Simulation summary

Within r2SCAN+U, FeVP$_{2}$O$_{8}$ (P2$_{1}$/m, #11) is found to have a hydrostatic pressure coefficient of the energy gap of -19.2 meV/GPa, a calculated dE_g/d ln V of 1.22 eV, a calculated slope of the minimum direct gap vs. ln(V/V$_{0}$) of 1.21 eV, a relative change in magnetic moment per unit volumetric strain, (dM/M)/(dV/V) of 0.06 and an incompressibility K of 63.6 GPa.

Within r2SCAN+rVV10, GaBa$_{3}$S$_{4}$Cl (Pnma, #62) is found to have a hydrostatic pressure coefficient of the energy gap of -3.1 meV/GPa, a calculated dE_g/d ln V of 0.14 eV, a calculated slope of the minimum direct gap vs. ln(V/V$_{0}$) of 0.14 eV and an incompressibility K of 45.1 GPa.

Within r2SCAN+U, Ga$_{3}$FeLa$_{4}$O$_{12}$ (P$\bar{1}$, #2) is found to have a hydrostatic pressure coefficient of the energy gap of -3.6 meV/GPa, a calculated dE_g/d ln V of 0.67 eV, a relative change in magnetic moment per unit volumetric strain, (dM/M)/(dV/V) of 0.03 and an incompressibility K of 184 GPa.

Within DFT-r2SCAN, Tb$_{2}$SrO$_{4}$ (Pnma, #62) (remark: 4f levels left out) is found to have a hydrostatic pressure coefficient of the energy gap of -7.8 meV/GPa, a calculated dE_g/d ln V of 0.87 eV, a calculated slope of the minimum direct gap vs. ln(V/V$_{0}$) of 0.87 eV and an incompressibility K of 112 GPa.

SrCaMgAs2 (Cmc21) was studied in r2SCAN+rVV10, where its hydrostatic pressure coefficient of the energy gap equals -95.8 meV/GPa, its calculated dE_g/d ln V equals 4.08 eV, its calculated slope of the minimum direct gap vs. ln(V/V$_{0}$) equals 3.25 eV and its incompressibility K equals 42.6 GPa.

SrLiC$_{3}$O$_{3}$N$_{3}$ (C2/c, #15) was studied in DFT-r2SCAN, where its hydrostatic pressure coefficient of the energy gap equals -28.8 meV/GPa, its calculated dE_g/d ln V equals 1.68 eV, its calculated slope of the minimum direct gap vs. ln(V/V$_{0}$) equals 1.92 eV and its incompressibility K equals 58.2 GPa.

Mo$_{3}$Te$_{4}$Se$_{2}$ (P$\bar{6}$m2, #187) was studied in r2SCAN+rVV10, where its hydrostatic pressure coefficient of the energy gap equals 45.6 meV/GPa, its calculated dE_g/d ln V equals -1.43 eV, its calculated slope of the minimum direct gap vs. ln(V/V$_{0}$) equals -1.43 eV and its incompressibility K equals 31.4 GPa.

Tl$_{2}$Zn(H$_{2}$P$_{2}$O$_{7}$)$_{2}$·2H$_{2}$O (P$\bar{1}$, #2) was studied in DFT-r2SCAN, where its hydrostatic pressure coefficient of the energy gap equals -6.4 meV/GPa, its calculated dE_g/d ln V equals 0.14 eV, its calculated slope of the minimum direct gap vs. ln(V/V$_{0}$) equals -0.15 eV and its incompressibility K equals 22.4 GPa.

C$_{4}$H$_{2}$N$_{5}$NaO (P2$_{1}$/c, #14) was studied in r2SCAN+rVV10, where its hydrostatic pressure coefficient of the energy gap equals -63.7 meV/GPa, its calculated dE_g/d ln V equals 1.14 eV, its calculated slope of the minimum direct gap vs. ln(V/V$_{0}$) equals 0.75 eV and its incompressibility K equals 17.8 GPa.

Experiment gives Al5SiO9.5 (alloy, mullite, Pbam) a bulk modulus of 169.4 GPa (single crystal, 298 K, derived from single-crystal elastic constants, Brillouin spectroscopy). Al$_{10}$Si$_{2}$O$_{19}$ (Cmc2$_{1}$, #36) was studied in DFT-r2SCAN, where its hydrostatic pressure coefficient of the energy gap equals 56.9 meV/GPa, its calculated dE_g/d ln V equals -9.10 eV, its calculated slope of the minimum direct gap vs. ln(V/V$_{0}$) equals -8.93 eV and its incompressibility K equals 160 GPa.

SnMgCu$_{2}$Te$_{4}$ (I$\bar{4}$, #82) was studied in r2SCAN+rVV10, where its hydrostatic pressure coefficient of the energy gap equals 20.9 meV/GPa, its calculated dE_g/d ln V equals -1.04 eV, its calculated slope of the minimum direct gap vs. ln(V/V$_{0}$) equals -1.97 eV and its incompressibility K equals 49.8 GPa.

Within r2SCAN+rVV10, Sn$_{2}$InI$_{5}$ (I4/mcm, #140) is found to have a hydrostatic pressure coefficient of the energy gap of -92.6 meV/GPa, a calculated dE_g/d ln V of 1.52 eV, a calculated slope of the minimum direct gap vs. ln(V/V$_{0}$) of 1.38 eV and an incompressibility K of 16.4 GPa.

Within r2SCAN+U, W$_{4}$O$_{24}$P$_{5}$ (Cc, #9) is found to have a hydrostatic pressure coefficient of the energy gap of -10.7 meV/GPa, a calculated dE_g/d ln V of 0.56 eV, a calculated slope of the minimum direct gap vs. ln(V/V$_{0}$) of 0.56 eV and an incompressibility K of 52.5 GPa.

AgYSr$_{2}$Se$_{4}$ (P2/m, #10) was studied in r2SCAN+rVV10, where its hydrostatic pressure coefficient of the energy gap equals -56.9 meV/GPa, its calculated dE_g/d ln V equals 3.19 eV, its calculated slope of the minimum direct gap vs. ln(V/V$_{0}$) equals 2.13 eV and its incompressibility K equals 56.1 GPa.

Within r2SCAN+U, Ca2V(PO4)(P2O7) (P21/c) is found to have a hydrostatic pressure coefficient of the energy gap of -0.1 meV/GPa, a calculated dE_g/d ln V of 0.00 eV, a calculated slope of the minimum direct gap vs. ln(V/V$_{0}$) of 0.00 eV, a relative change in magnetic moment per unit volumetric strain, (dM/M)/(dV/V) of 0.06 and an incompressibility K of 83.4 GPa.

KGe$_{3}$As$_{3}$ (Pnma, #62) was studied in r2SCAN+rVV10, where its hydrostatic pressure coefficient of the energy gap equals -325 meV/GPa, its calculated dE_g/d ln V equals 5.01 eV, its calculated slope of the minimum direct gap vs. ln(V/V$_{0}$) equals 4.13 eV and its incompressibility K equals 15.4 GPa.

Within DFT-r2SCAN, TiPtSr$_{2}$O$_{6}$ (I4/m, #87) is found to have a hydrostatic pressure coefficient of the energy gap of 15.9 meV/GPa, a calculated dE_g/d ln V of -2.98 eV, a calculated slope of the minimum direct gap vs. ln(V/V$_{0}$) of -3.01 eV and an incompressibility K of 188 GPa.

In the lab, Na2Al2Si3O10·2H2O (Fdd2) shows a bulk modulus of 46.6 GPa (natrolite). Na2Al2Si3O10·2H2O (Fdd2) was studied in DFT-r2SCAN, where its hydrostatic pressure coefficient of the energy gap equals 76.1 meV/GPa, its calculated dE_g/d ln V equals -3.92 eV, its calculated slope of the minimum direct gap vs. ln(V/V$_{0}$) equals -3.92 eV and its incompressibility K equals 51.5 GPa.

Within r2SCAN+U, MoInCa$_{2}$O$_{6}$ (P2$_{1}$/c, #14) is found to have a hydrostatic pressure coefficient of the energy gap of -4.5 meV/GPa, a calculated dE_g/d ln V of 0.72 eV, a calculated slope of the minimum direct gap vs. ln(V/V$_{0}$) of 0.75 eV, a relative change in magnetic moment per unit volumetric strain, (dM/M)/(dV/V) of 0.27 and an incompressibility K of 160 GPa.

VNaCs$_{2}$O$_{4}$ (P2$_{1}$/m, #11) was studied in DFT-r2SCAN, where its hydrostatic pressure coefficient of the energy gap equals 17.1 meV/GPa, its calculated dE_g/d ln V equals -0.61 eV, its calculated slope of the minimum direct gap vs. ln(V/V$_{0}$) equals -0.60 eV and its incompressibility K equals 35.7 GPa.

ZnCuAgF$_{6}$ (P$\bar{3}$1c, #163) was studied in DFT-r2SCAN, where its hydrostatic pressure coefficient of the energy gap equals -31.4 meV/GPa, its calculated dE_g/d ln V equals 1.93 eV, its calculated slope of the minimum direct gap vs. ln(V/V$_{0}$) equals 1.93 eV, its relative change in magnetic moment per unit volumetric strain, (dM/M)/(dV/V) equals 0.77 and its incompressibility K equals 61.5 GPa.

Within r2SCAN+rVV10, cesium zinc bromide (Cs<sub>3</sub>ZnBr<sub>5</sub>) (I4/mcm, no. 140) is found to have a hydrostatic pressure coefficient of the energy gap of 112 meV/GPa, a calculated dE_g/d ln V of -1.61 eV, a calculated slope of the minimum direct gap vs. ln(V/V$_{0}$) of -1.50 eV and an incompressibility K of 14.4 GPa.

WNiMg$_{2}$O$_{6}$ (P2$_{1}$/c, #14) was studied in r2SCAN+U, where its hydrostatic pressure coefficient of the energy gap equals -12.6 meV/GPa, its calculated dE_g/d ln V equals 2.07 eV, its relative change in magnetic moment per unit volumetric strain, (dM/M)/(dV/V) equals 0.04 and its incompressibility K equals 165 GPa.

YLaSb$_{2}$O$_{8}$ (I$\bar{4}$, #82) was studied in DFT-r2SCAN, where its hydrostatic pressure coefficient of the energy gap equals 20.0 meV/GPa, its calculated dE_g/d ln V equals -2.60 eV, its calculated slope of the minimum direct gap vs. ln(V/V$_{0}$) equals -3.59 eV and its incompressibility K equals 130 GPa.

Within r2SCAN+rVV10, C$_{13}$H$_{21}$NO$_{2}$ (P$\bar{1}$, #2) is found to have a hydrostatic pressure coefficient of the energy gap of -22.6 meV/GPa, a calculated dE_g/d ln V of 0.25 eV, a calculated slope of the minimum direct gap vs. ln(V/V$_{0}$) of -0.09 eV and an incompressibility K of 11.0 GPa.

Within r2SCAN+rVV10, MnSb2Se4 (C2/m) is found to have a hydrostatic pressure coefficient of the energy gap of -66.3 meV/GPa, a calculated dE_g/d ln V of 1.67 eV, a calculated slope of the minimum direct gap vs. ln(V/V$_{0}$) of 0.35 eV, a relative change in magnetic moment per unit volumetric strain, (dM/M)/(dV/V) of 0.04 and an incompressibility K of 25.2 GPa.

V$_{2}$PdS$_{4}$ (P$\bar{1}$, #2) was studied in DFT-r2SCAN, where its hydrostatic pressure coefficient of the energy gap equals -81.8 meV/GPa, its calculated dE_g/d ln V equals 4.64 eV, its relative change in magnetic moment per unit volumetric strain, (dM/M)/(dV/V) equals 0.83 and its incompressibility K equals 56.7 GPa.

Within DFT-r2SCAN, Hg3BeS4 (I-42m) is found to have a hydrostatic pressure coefficient of the energy gap of 33.2 meV/GPa, a calculated dE_g/d ln V of -2.22 eV, a calculated slope of the minimum direct gap vs. ln(V/V$_{0}$) of -2.22 eV and an incompressibility K of 67.0 GPa.

Within r2SCAN+U, CrMnY$_{2}$O$_{6}$ (P2$_{1}$/c, #14) is found to have a hydrostatic pressure coefficient of the energy gap of -5.9 meV/GPa, a calculated dE_g/d ln V of 1.14 eV, a calculated slope of the minimum direct gap vs. ln(V/V$_{0}$) of 1.26 eV, a relative change in magnetic moment per unit volumetric strain, (dM/M)/(dV/V) of 0.22 and an incompressibility K of 193 GPa.

As measured, MoN2 (3-layer polytype, R3m) has a bulk modulus of 77 GPa (powder, 300 K, synchrotron XRD in diamond-anvil cell). MoN$_{2}$ (P$\bar{6}$m2, #187) was studied in DFT-r2SCAN, where its hydrostatic pressure coefficient of the energy gap equals 7.5 meV/GPa, its calculated dE_g/d ln V equals -2.54 eV, its calculated slope of the minimum direct gap vs. ln(V/V$_{0}$) equals -3.12 eV and its incompressibility K equals 337 GPa.

Within r2SCAN+rVV10, Tb7PtI12 (R-3) (remark: 4f levels left out; 4f moments left out) is found to have a hydrostatic pressure coefficient of the energy gap of -74.6 meV/GPa, a calculated dE_g/d ln V of 1.83 eV, a calculated slope of the minimum direct gap vs. ln(V/V$_{0}$) of -0.38 eV, a relative change in magnetic moment per unit volumetric strain, (dM/M)/(dV/V) of 0.45 and an incompressibility K of 24.5 GPa.

Within r2SCAN+rVV10, Ga$_{2}$BaAs$_{2}$ (P2$_{1}$/c, #14) is found to have a hydrostatic pressure coefficient of the energy gap of 27.4 meV/GPa, a calculated dE_g/d ln V of -1.20 eV, a calculated slope of the minimum direct gap vs. ln(V/V$_{0}$) of -1.33 eV and an incompressibility K of 44.0 GPa.